First-principles data

r2SCAN gives Ni3GeSe2S2 in C2, #5 an isochoric heat capacity C_V at T = 50 K of 55.2 J/(mol K), an isochoric heat capacity C_V at T = 100 K of 113.6 J/(mol K), an isochoric heat capacity C_V at T = 200 K of 166.4 J/(mol K), an isochoric heat capacity C_V at T = 298 K of 183.2 J/(mol K), an isochoric heat capacity C_V at T = 600 K of 195.2 J/(mol K) and an isochoric heat capacity C_V at T = 1000 K of 197.6 J/(mol K).
PBEsol+DMFT gives Co4IrNiAl2 in Cmmm, #65 an electronic specific heat coefficient of 64.264 mJ/(mol K²).
r2SCAN gives FeRuIrSi in F-43m, #216 a distance to the convex hull of 28 meV per atom, an energy of cohesion of 6.13 eV per atom, a Fermi-level density of states of 0.53 per eV per atom, a band-structure Sommerfeld coefficient γ_band of 5.04 mJ/(mol K²), a density ρ of 12.13 g/cm3 and a SOC-corrected formation energy of -0.435 eV per atom.
r2SCAN predicts that MgHfTi in P4/nmm, #129 has a distance to the convex hull of 55 meV per atom, an energy of cohesion of 4.21 eV per atom, a Fermi-level density of states of 0.67 per eV per atom, a band-structure Sommerfeld coefficient γ_band of 4.71 mJ/(mol K²), a density ρ of 6.70 g/cm3 and a SOC-corrected formation energy of 0.044 eV per atom.
r2SCAN predicts that La5Cu2Sb in I4/mcm has a distance to the convex hull of 44 meV per atom, an energy of cohesion of 4.19 eV per atom, a Fermi-level density of states of 0.96 per eV per atom, a band-structure Sommerfeld coefficient γ_band of 18.08 mJ/(mol K²), a density ρ of 6.66 g/cm3 and a SOC-corrected formation energy of -0.447 eV per atom.
r2SCAN predicts that LiCa2Rh2 in Immm, #71 has a distance to the convex hull of 0.0 meV per atom, an energy of cohesion of 3.65 eV per atom, a Fermi-level density of states of 0.36 per eV per atom, a band-structure Sommerfeld coefficient γ_band of 4.20 mJ/(mol K²) and a density ρ of 4.74 g/cm3.
r2SCAN predicts that PrPdSn in Pnma (remark: 4f levels left out) has a distance to the convex hull of 0.0 meV per atom, a Fermi-level density of states of 0.65 per eV per atom, a band-structure Sommerfeld coefficient γ_band of 4.59 mJ/(mol K²), a density ρ of 8.48 g/cm3 and a SOC-corrected formation energy of -0.950 eV per atom.
r2SCAN gives TiFeGe2 in P4/nmm, #129 a distance to the convex hull of 35 meV per atom, an energy of cohesion of 4.63 eV per atom, a Fermi-level density of states of 0.44 per eV per atom, a band-structure Sommerfeld coefficient γ_band of 4.16 mJ/(mol K²) and a density ρ of 6.92 g/cm3.
PBEsol+DMFT gives Zr2Ti3VO2 in Imm2, #44 (-3.6% strain along [010], no Poisson relaxation) an electronic specific heat coefficient of 14.144 mJ/(mol K²).
r2SCAN predicts that W2CoIr5 in Amm2 has a distance to the convex hull of 18 meV per atom, an energy of cohesion of 7.34 eV per atom, a Fermi-level density of states of 0.60 per eV per atom, a band-structure Sommerfeld coefficient γ_band of 11.36 mJ/(mol K²), a density ρ of 20.43 g/cm3 and a SOC-corrected formation energy of -0.299 eV per atom.
r2SCAN gives Co2Ir in P6/mmm, #191 a distance to the convex hull of 44 meV per atom, an energy of cohesion of 5.48 eV per atom, a Fermi-level density of states of 0.61 per eV per atom, a band-structure Sommerfeld coefficient γ_band of 4.29 mJ/(mol K²), a density ρ of 14.03 g/cm3 and a SOC-corrected formation energy of 0.044 eV per atom.
r2SCAN gives Ti4CN3 in P2/c a distance to the convex hull of 0.0 meV per atom, an energy of cohesion of 6.82 eV per atom, a Fermi-level density of states of 0.32 per eV per atom, a band-structure Sommerfeld coefficient γ_band of 6.08 mJ/(mol K²) and a density ρ of 5.29 g/cm3.
PBEsol+DMFT gives Ti6HfAl in P-6m2, #187 (biaxially strained by +1% in the (0001) plane, cell otherwise fixed) an electronic specific heat coefficient of 22.184 mJ/(mol K²).
PBEsol+DMFT predicts that Ti4NiZn in P4/mmm, #123 has an electronic specific heat coefficient of 12.738 mJ/(mol K²).
r2SCAN predicts that MgPt4CuAl2 in R-3m, #166 has a distance to the convex hull of 55 meV per atom, an energy of cohesion of 5.28 eV per atom, a Fermi-level density of states of 0.41 per eV per atom, a band-structure Sommerfeld coefficient γ_band of 7.68 mJ/(mol K²), a density ρ of 13.42 g/cm3 and a SOC-corrected formation energy of -0.801 eV per atom.
r2SCAN gives Nb6VMo in I4/mmm a distance to the convex hull of 28 meV per atom, an energy of cohesion of 6.13 eV per atom, a Fermi-level density of states of 1.11 per eV per atom, a band-structure Sommerfeld coefficient γ_band of 20.96 mJ/(mol K²) and a density ρ of 8.49 g/cm3.
r2SCAN, harmonic gives HfSiOTe3 in Cmmm, #65 an ω_upper/ω_lower of the lowest phonon gap (r2SCAN, 1 if none) of 1.36, a zero-point energy (ZPE) calculated with r2SCAN of 34.1 meV per atom and an entropy of lattice vibrations at 298 K at the r2SCAN level of 220.2 J/(mol K).
r2SCAN gives scandium orthoaluminate (ScAlO3) in R3c, #161 a lowest q = 0 optical phonon frequency ν_opt (minus sign if imaginary) of 244.2 1/cm, a mean linear thermal expansivity at 300 K of 5.230 ×10⁻⁶ K⁻¹, a mean Gruneisen parameter ⟨γ⟩ (300 K) of 0.987, a C_p at 300 K of 87.60 J/(mol K) and an absolute entropy at 298.15 K of 66.25 J/(mol K). Experiment gives ScAlO3 (Pnma) a linear thermal expansion coefficient of 9 10⁻⁶/K (283 to 1373 K, high-temperature X-ray powder diffraction).
r2SCAN predicts that C15 NbCr2 in Fd-3m has a distance to the convex hull of 151 meV per atom, an energy of cohesion of 4.32 eV per atom, a Fermi-level density of states of 0.99 per eV per atom, a band-structure Sommerfeld coefficient γ_band of 6.99 mJ/(mol K²) and a density ρ of 7.92 g/cm3. In the lab, it shows a density of 7.76 g/cm³.
r2SCAN gives NiIn with 2 of 12 In atoms replaced by Sn a relative volume of formation of -8.09 %, a formation enthalpy of -0.2450 eV/atom and an E(compound) − E(competing phases) of -0.0134 eV/atom.
PBEsol+DMFT predicts that TiTa2Mo in Immm has an electronic specific heat coefficient of 10.992 mJ/(mol K²).
r2SCAN gives LaYCo6 in R3m a distance to the convex hull of 82 meV per atom, an energy of cohesion of 4.56 eV per atom, a Fermi-level density of states of 0.82 per eV per atom, a band-structure Sommerfeld coefficient γ_band of 15.44 mJ/(mol K²) and a density ρ of 7.91 g/cm3.
PBEsol+DMFT gives FePd3Al4 in P4/mmm, #123 an electronic specific heat coefficient of 7.200 mJ/(mol K²).
r2SCAN+U gives NiGeF6 in P-31c a vibrational entropy at 50 K of 8.0 J/(mol K), a vibrational entropy at 100 K of 36.0 J/(mol K), a vibrational entropy at 200 K of 102.4 J/(mol K), a vibrational entropy at 298 K of 160.0 J/(mol K), a vibrational entropy at 600 K of 282.4 J/(mol K) and a vibrational entropy at 1000 K of 380.0 J/(mol K).
r2SCAN gives Gd3InO6 in Cmc21, #36 a vibrational entropy at 50 K of 20 J/(mol K), a vibrational entropy at 100 K of 67 J/(mol K), a vibrational entropy at 200 K of 160 J/(mol K), a vibrational entropy at 298 K of 235 J/(mol K), a vibrational entropy at 600 K of 392 J/(mol K) and a vibrational entropy at 1000 K of 515 J/(mol K).
r2SCAN+rVV10 predicts that cubic antiperovskite Sr3SiO has a distance to the convex hull of 12 meV per atom, an energy of cohesion of 4.22 eV per atom, a Fermi-level density of states of 0.004 per eV per atom, a band-structure Sommerfeld coefficient γ_band of 0.040 mJ/(mol K²) and a density ρ of 4.04 g/cm3.
r2SCAN+U gives MgMn2GaO6 in P1, #1 an isochoric heat capacity C_V at T = 50 K of 12 J/(mol K), an isochoric heat capacity C_V at T = 100 K of 53 J/(mol K), an isochoric heat capacity C_V at T = 200 K of 138 J/(mol K), an isochoric heat capacity C_V at T = 298 K of 184 J/(mol K), an isochoric heat capacity C_V at T = 600 K of 230 J/(mol K) and an isochoric heat capacity C_V at T = 1000 K of 242 J/(mol K).
PBEsol+DMFT predicts that TiAuZn4 in P6/mmm, #191 has an electronic specific heat coefficient of 8.964 mJ/(mol K²).
PBEsol+DMFT at 600 K with a fixed double counting gives Nb3SiC in Cmcm a proportion of states on the magnetic ions at the poorer edge of the DMFT band gap, defined as 0 if the gap is absent or set by a broad band of 0.00 % and an electronic heat capacity coefficient by DMFT of 6.95 mJ/(mol K²).
r2SCAN gives Ag4Ru6O19 in I23 a distance to the convex hull of 93 meV per atom, an energy of cohesion of 4.28 eV per atom, a Fermi-level density of states of 0.44 per eV per atom, a band-structure Sommerfeld coefficient γ_band of 30.2 mJ/(mol K²) and a density ρ of 6.01 g/cm3.
r2SCAN gives CaMn2C2 in Fddd a distance to the convex hull of 71 meV per atom, an energy of cohesion of 4.86 eV per atom, a Fermi-level density of states of 0.48 per eV per atom, a band-structure Sommerfeld coefficient γ_band of 5.60 mJ/(mol K²) and a density ρ of 4.76 g/cm3.
r2SCAN+rVV10 gives KTlAu2Te2 in P-3m1, #164 a distance to the convex hull of 10 meV per atom, an energy of cohesion of 3.11 eV per atom, a Fermi-level density of states of 0.02 per eV per atom, a band-structure Sommerfeld coefficient γ_band of 0.36 mJ/(mol K²), a density ρ of 8.30 g/cm3 and a SOC-corrected formation energy of -0.425 eV per atom.